LaCuSb2 [P4/nmm]
functional: isotropic Eliashberg theory in r2SCAN
superconducting temperature by isotropic Eliashberg theory in r2SCAN: 1.2 K
measured: superconducting temperature 1 K (by resistivity, magnetisation and heat capacity, on a single crystal)

YPdZn [P-62m]
functional: isotropic Eliashberg theory in r2SCAN
superconducting temperature by isotropic Eliashberg theory in r2SCAN: 2.6 K